[r2SCAN] CaOBr₂ (Cm): electron mass (at 7° from [101]) = 0.28 m_e, electron mass (along b) = 1.6 m_e, electron mass (at 15° from [10−1]) = 4.3 m_e
[HSE06 + SOC] antiperovskite Sc₃InC (Pm3̄m): undoped Seebeck coefficient (300 K) = -33 μV/K, undoped Seebeck coefficient (600 K) = -28 μV/K, undoped Seebeck coefficient (900 K) = -13 μV/K
[r2SCAN with HSE06 band edges] LuBiO₃ (C2/c), Cl substitutional on O, 8f site at (0.17, 0.46, 0.37): transition level above valence band (+1/0) = 3.20 eV, transition level below conduction band (+1/0) = 0.90 eV
[PBEsol] Sc₄Bi₄Te₃Se (I4mm) (remark: doubtful: the cell and its end members may not have kept one structure): energy of mixing from ScBiTe and ScBiSe in the P4/nmm structure = 13.66 meV/atom
[PBEsol] MoSi2 (Cmcm): volume = 13.5 Å³/atom; vs lab value: MoSi2 (I4/mmm): volume = 13.42 Å³/atom (diffraction)
[r2SCAN+rVV10] Cs2GeCl6 (Fm-3m), (331) surface, ending in 2 Cl over CsCl: calculated gap at face = 2.27 eV
[LDA+SOC] La3S4 (Cmmm): calculated band gap = 0.00 eV
[r2SCAN+U] ZnGaCrO4 (Imma), at 300 K: lattice thermal conductivity within one 100 nm grain (a) = 11 W/(m K), lattice thermal conductivity within one 100 nm grain (b) = 11 W/(m K), lattice thermal conductivity within one 100 nm grain (c) = 10 W/(m K)
[HISS+SOC] ZrVAg (P4/nmm): density of states within about 0.2 eV of the Fermi level = 0.666 states/eV per atom
[r2SCAN] YNi₃P₂ (C2/m) (remark: metallic, and in good metals electrons carry most of the heat): bulk over shear modulus = 1.99, longitudinal sound speed = 6.47 km/s, transverse sound speed = 3.55 km/s, mean sound speed = 3.96 km/s, Debye temperature = 497 K, minimum lattice thermal conductivity = 1.3 W/(m K)
[isotropic Eliashberg theory in r2SCAN] ScZr₇ (Immm): superconducting temperature by isotropic Eliashberg theory = 0.0 K
[HSE06 + SOC] MoNiP₂ (P6₃/mmc), negative charge carriers (e⁻): Seebeck coefficient at 900 K (doping 1e+20 per cm³) = -3 μV/K, Seebeck coefficient at 900 K (doping 1e+21 per cm³) = -9 μV/K